Simulation summary

Formula & Space group & System & Functional & Result & experimental value \\
\hline
NaBS2 & R-3c & B on S's site, site 18e at 0.88 0 0.25 & r²SCAN with HSE06 band edges & unpaired-spin count for q = +2 1; unpaired-spin count for q = +1 0.00; unpaired-spin count for q = 0 1; unpaired-spin count for q = -1 0.00; unpaired-spin count for q = -2 1 & - \\
9R-BaRuO3 & R-3m & - & HSE06 & magnetic moment 0.13 μB per atom & BaRuO3 (3C cubic perovskite, Pm-3m): saturation moment per atom = 0.16 μB \\